{"formula": "LiVCuO4 (Imma, by neutron diffraction, on a single crystal, for Cu)", "source": "lab-measured", "ordered moment [μB]": 0.31}